Q: What does r²SCAN give for Ba3MgGe2O8 [P-3m1, trigonal]?
A: The shear modulus is 52.2 GPa, the Young's modulus is 132 GPa, the Poisson ratio is 0.27, the density is 5.61 g/cm³, the hydrostatic bulk modulus is 94.0 GPa and the universal anisotropy index is 0.57.

Q: What does r2SCAN+rVV10 with HSE06 band edges give for cesium-site barium in elpasolite Cs2NaErCl6 (remark: further charges may be stable; 4f levels left out)?
A: The transition level above valence band (+1/0) is 5.40 eV and the transition level below conduction band (+1/0) is 1.32 eV.

Task: estimate the r²SCAN result for HfV2Pd9 [I4/mmm, tetragonal].
Answer: states at the Fermi level 0.35 per eV per atom

Q: What does PBEsol+DMFT give for TiMoSTe3 [Cm]?
A: The largest lasting moment of a d shell in the paramagnet is 0.112 μB and the largest instantaneous moment of a d shell is 1.786 μB.

Task: estimate the r²SCAN result for Ba3LaBi2O9 [P-3m1, trigonal].
Answer: states at the Fermi level 0.13 per eV per atom

Q: What does PET-MAD-S 1.6 (machine-learned potential) give for Ga3BP3Sb [Amm2, orthorhombic]?
A: The elastic Debye temperature is 428.4 K.

Q: What does r²SCAN give for TiPd3Zn2 [P4/mmm, tetragonal]?
A: The nearest neighbours (Pd–Zn) is 2.63 Å and the nearest neighbours (Ti–Pd) is 2.76 Å.

Task: estimate the r²SCAN result for SrCu2S2 [Pnma, orthorhombic].
Answer: electrons per atom (filled shells, Cu 3d) 9.8, band centre from the valence band top (filled shells, Cu 3d) -2.44 eV, electrons per atom (filled shells, S 3p) 5.2 and band centre from the valence band top (filled shells, S 3p) -4.17 eV

Task: estimate the r²SCAN result for M'-GdTaO4 (+1.5% shear deformation between [010] and [100]).
Answer: net moment 1.2 μB per atom
In experiments on unstrained GdTaO4 (C2/c), the saturation moment per atom is 1.147 μB (powder, saturating magnetisation at 2 K and 9 T).

Task: estimate the r²SCAN result for LaMg2 [P6/mmm, hexagonal].
Answer: colour CIELAB (L*) 87, colour CIELAB (a*) -2, colour CIELAB (b*) 4 and colour CIELAB (C*) 5

Task: estimate the r²SCAN result for FePd5 [P-62m, hexagonal].
Answer: states at the Fermi level per eV per atom of its element (Fe 3d) 0.46 and states at the Fermi level per eV per atom of its element (Pd 4d) 0.54

Q: What does the study of a defect (r2SCAN+rVV10, against HSE06's band edges) give for interstitial hydrogen in MgBeC [P4/nmm, tetragonal]?
A: The defect's formation energy in mid-gap, under the growth that favours it is 2.01 eV.

Task: estimate the HSE result for tin-site praseodymium in SnGeS3 [P2_1/c, monoclinic] (remark: 4f levels left out).
Answer: transition level above valence band (+1/-1) 1.23 eV and transition level below conduction band (+1/-1) 0.94 eV

Q: What does r²SCAN give for YIr3Si2 [P6/mmm, hexagonal]?
A: The interband ε2 (3 eV) is 7.4 and the interband ε2 (5 eV) is 7.3.

Task: estimate the r²SCAN result for YNi5 [P6/mmm, hexagonal].
Answer: field gradient Vzz (Y) 6.86 ×10²¹ V/m² and field gradient's asymmetry (Y) 0.00

Q: What does PBEsol+DMFT give for YZrPtPd [F-43m, cubic]?
A: The largest lasting moment of a d shell in the paramagnet is 0.000 μB, the largest instantaneous moment of a d shell is 0.759 μB and the mass enhancement of the quasiparticles is 1.004.

Task: estimate the DD-r2SCANH result for oxygen-site bromine (site 3 of 3) in beta-Li3PO4 [Pmn2_1, orthorhombic] (sublattice concentration 1/16).
Answer: calculated gap between filled and empty levels 4.670 eV, net spin moment of the cell 1 μB and largest spin moment on one atom 0.298 μB

Q: What does r2SCAN+rVV10 give for NbSiTe [P4/nmm, tetragonal]?
A: The elastic constant (C11) is 197 GPa, the elastic constant (C12) is 42.1 GPa, the elastic constant (C13) is 24.5 GPa, the elastic constant (C33) is 57.6 GPa, the elastic constant (C44) is 13.0 GPa and the elastic constant (C66) is 96.1 GPa.

Q: What does r²SCAN give for Cr2TiSe4 [C2/m, monoclinic]?
A: The mean Bader charge (Cr) is 1.20 e, the mean Bader charge (Ti) is 1.50 e and the mean Bader charge (Se) is -0.98 e.

Task: estimate the r2SCAN+rVV10 result for K2NpPuSe4 [P2/m, monoclinic].
Answer: effective density of valence states at 300 K 3.2e+19 per cm³, distance to the next valence band of its spin 0.31 eV and distance to the valence top of the other spin 1.75 eV

Task: estimate the r²SCAN result for KGaPH [P3m1, trigonal] (300 K).
Answer: lattice thermal conductivity within one 100 nm grain (a) 4.2 W/(m K), lattice thermal conductivity within one 100 nm grain (b) 4.2 W/(m K) and lattice thermal conductivity within one 100 nm grain (c) 2.5 W/(m K)

Q: What does r²SCAN give for Y2AgSi2 [C2/m, monoclinic]?
A: The net moment is 0.0 μB per atom.

Task: estimate the r2SCAN+rVV10 result for C18H16CdN14O2 [P-1].
Answer: mean Bader basin volume (Cd) 14.7 Å³, mean Bader basin volume (C) 9.5 Å³, mean Bader basin volume (O) 18.4 Å³, mean Bader basin volume (N) 13.0 Å³ and mean Bader basin volume (H) 4.8 Å³

Task: estimate the r²SCAN result for MnAu5Sb [P4/mmm, tetragonal].
Answer: electrons per atom (filled shells, Sb 5p) 3.5 and band centre from the Fermi level (filled shells, Sb 5p) -3.70 eV

Q: What does HSE give for Li2NbVS4 [P-6m2] (remark: doubtful: it includes the strain energy of another functional's geometry)?
A: The energy of formation is -1.4 eV per atom.

Q: What does r2SCAN+U give for CuCoCrO4 [P4122]?
A: The field gradient Vzz (Cu) is -20.4 ×10²¹ V/m², the field gradient's asymmetry (Cu) is 0.01, the quadrupole coupling size (Cu) is 108 MHz, the highest NQR line (Cu) is 54.2 MHz, the field gradient Vzz (Co) is 1.13 ×10²¹ V/m² and the field gradient's asymmetry (Co) is 0.29.

Q: What does r²SCAN give for Ba5Re3O15Cl [P6_3cm, hexagonal]?
A: The elastic constant (C11) is 94.6 GPa, the elastic constant (C12) is 41.2 GPa, the elastic constant (C13) is 41.0 GPa, the elastic constant (C33) is 86.3 GPa and the elastic constant (C44) is 21.7 GPa.

Task: estimate the HSE result for interstitial hydrogen in fergusonite LuTaO4 [C2/c, monoclinic].
Answer: transition level above valence band (+1/-1) 4.14 eV and transition level below conduction band (+1/-1) 1.58 eV

Q: What does r2SCAN+U+rVV10 give for CuSeO3 [C2/m, monoclinic]?
A: The energy of formation is -0.8 eV per atom.
Experimentally, CuSeO3 (phase not stated) has a formation enthalpy of -386.9 kJ/mol (single crystal, 298.15 K, solution calorimetry).

Task: estimate the HSE result for BaMn2O3 [Immm, orthorhombic].
Answer: calculated least direct gap 3.04 eV

Q: What does WC give for Sr2Si3Al5 [P-4m2] (on the lattice of Sr2Ga3Al5) (remark: doubtful)?
A: The density of states within about 0.2 eV of the Fermi level is 0.389 states/eV per atom.

Task: estimate the r²SCAN result for Ba2InV3O11 [P2_1/c, monoclinic].
Answer: electrons per atom (filled shells, Ba 5p) 5.9, band centre from the valence band top (filled shells, Ba 5p) -9.80 eV, electrons per atom (filled shells, In 5s) 0.5, band centre from the valence band top (filled shells, In 5s) -4.86 eV, electrons per atom (filled shells, In 5p) 0.7 and band centre from the valence band top (filled shells, In 5p) -3.12 eV